2H-WSe2 (P63/mmc): calculated and measured properties

Bulk modulus. Calculations give 54.25 GPa with LDA+SOC, 55 GPa with GFN1-xTB (tight binding), 41.11 GPa with PET-MAD-S 1.6+D3(BJ) (machine-learned potential), 49 GPa with r²SCAN+D4, 52 GPa with r²SCAN+rVV10, 57.61 GPa with PBE+D3(BJ), 63.68 GPa with DFT (LDA), 56.54 GPa with PET-OMat-S+D3(BJ) (machine-learned potential), 50.22 GPa with rev-vdW-DF2, 51.46 GPa with rVV10 and 48.38 GPa with optB88-vdW. In the lab it is 72 GPa.

Lattice thermal conductivity at 300 K. Calculations give 34.91 W/(m K) with rev-vdW-DF2, 39.83 W/(m K) with r²SCAN+D3(BJ), 38.8 W/(m K) with Boltzmann equation in r²SCAN+D4, 30.92 W/(m K) with rVV10, 39.77 W/(m K) with r²SCAN+rVV10, 43.18 W/(m K) with PET-OMAD-S+D3(BJ) (machine-learned potential), 34.48 W/(m K) with PET-OMat-S+D3(BJ) (machine-learned potential) and 39.24 W/(m K) with Boltzmann equation in r²SCAN+rVV10. Experiment gives 2.45 W/(m K) (thermal conductivity, along c, 295 K, time-domain thermoreflectance) and 40 W/(m K) (thermal conductivity, in the basal plane, 295 K, time-domain thermoreflectance).

Highest zone-center phonon (calculated without LO-TO splitting). Calculations give 310.1 cm⁻¹ with DFT (LDA), 306 cm⁻¹ with DFT-PBEsol, 310.1 cm⁻¹ with r²SCAN+D3(BJ)-ATM, 309.1 cm⁻¹ with LDA+SOC, 310 cm⁻¹ with SCAN, 300 cm⁻¹ with r²SCAN-L, 308 cm⁻¹ with DFT-r2SCAN, 300.4 cm⁻¹ with vdW-DF-C09, 299 cm⁻¹ with DFT-PBE, 319 cm⁻¹ with DFT-HSE06, 321 cm⁻¹ with PBE0, 300.1 cm⁻¹ with rev-vdW-DF2, 324 cm⁻¹ with HSEsol and 309 cm⁻¹ with revTPSS. Measurements give 310 cm⁻¹ (resonant Raman scattering).

Formation energy. Calculations give -0.632 eV/atom with RPA@r²SCAN, -0.633 eV/atom with DFT-HSE06, -0.561 eV/atom with DFT-PBE, -0.544 eV/atom with optB88-vdW, -0.582 eV/atom with revTPSS, -0.607 eV/atom with DFT (LDA), -0.567 eV/atom with MS2, -0.638 eV/atom with PBE0, -0.613 eV/atom with DFT-r2SCAN, -0.596 eV/atom with DFT-PBEsol, -0.424 eV/atom with vdW-DF2, -0.609 eV/atom with HSE06, corrected for spin-orbit coupling, -0.56 eV/atom with PBE+D3 and -0.597 eV/atom with OFR2. In the lab it is -185.3 kJ/mol, or -0.6402 eV/atom (formation enthalpy, 298 K), -190 kJ/mol, or -0.64 eV per atom (formation enthalpy, at 298 K) and -185.5 kJ/mol, or -0.6409 eV/atom (formation enthalpy, powder, 298.15 K, fluorine combustion calorimetry).

Density. Calculations give 9.09 g/cm³ with r²SCAN+D4, 9.17 g/cm³ with optB86b-vdW, 8.93 g/cm³ with optB88-vdW, 9.21 g/cm³ with r²SCAN+D3(BJ), 9.38 g/cm³ with vdW-DF-cx, 9.532 g/cm³ with PBE+D3(BJ), 9.357 g/cm³ with HSE06+D3, 9.15 g/cm³ with r²SCAN+rVV10, 9.177 g/cm³ with rev-vdW-DF2, 8.69 g/cm³ with DFT-r2SCAN and 8.791 g/cm³ with rVV10. Measurements give 9.2 g/cm³ (hexagonal, 298 K), 9.32 g/cm³, 9 g/cm³ (hexagonal) and 9.35 g/cm³ (2H).

Direct gap. Calculations give 1.91 eV with GLLB-SC, 1.67 eV with rSCAN, 1.55 eV with DFT (LDA), 2.02 eV with r²SCANh, 2.84 eV with PBE0, 1.96 eV with GW (G₀W₀@LDA), 1.94 eV with DFT-HSE06, 1.99 eV with GW (G₀W₀@PBE), 1.51 eV with DFT-PBEsol, 2.07 eV with GW (G₀W₀@HSE06), 1.52 eV with optB86b-vdW, 1.93 eV with GW (G₀W₀@r²SCAN), 2.04 eV with HSE06+D3 and 1.64 eV with DFT-r2SCAN. Measurements give 1.69 eV (smallest direct gap, as the energy of the A exciton, extrapolated to 0 K, by reflectance contrast spectroscopy, on a flake 20 nm thick), 1.71 eV (smallest direct gap, 2H, 77 K, A exciton transition energy, exciton binding not added), 1.78 eV (smallest direct gap, 2H, single crystal, 117 K, A exciton series limit, n = 2 to 5, thickness above 200 nm, exciton absorption series) and 1.62 eV (smallest direct gap, spectroscopic ellipsometry).

Debye temperature. Calculations give 245 K with r²SCAN+rVV10. Experiment gives 235 K (polycrystal, calorimetric, relaxation calorimetry).

Lattice constant c. Calculations give 13.13 Å with HSE06+D3, 12.45 Å with revPBE+D3, 12.82 Å with DFT (LDA), 13.72 Å with DFT-r2SCAN, 13.22 Å with DFT-PBEsol, 12.99 Å with vdW-DF-cx, 14.73 Å with DFT-HSE06, 13.73 Å with vdW-DF2, 13.1 Å with rev-vdW-DF2, 13.08 Å with r²SCAN+D3, 15.25 Å with DFT-PBE, 13.76 Å with r²SCAN0, 13.59 Å with revTPSS and 14.77 Å with PBE0. In the lab it is 12.95 Å (hexagonal).

Lattice constant a. Calculations give 3.44 Å with vdW-DF2, 3.284 Å with DFT-HSE06, 3.302 Å with rev-vdW-DF2, 3.279 Å with PBE+D3(BJ), 3.315 Å with DFT-r2SCAN, 3.266 Å with HSE06+D3, 3.25 Å with DFT (LDA), 3.352 Å with rVV10, 3.321 Å with DFT-PBE, 3.271 Å with DFT-PBEsol, 3.279 Å with MS2, 3.286 Å with PBE0, 3.3 Å with optB86b-vdW and 3.296 Å with vdW-DF3-opt2. Measurements give 3.29 Å (hexagonal) and 3.28 Å (hexagonal).

Heat capacity at 300 K. Calculations give 69.6 J/(K mol WSe2) with r²SCAN+rVV10. Measurements give 72.6 J/(mol K) (heat capacity, 298.15 K).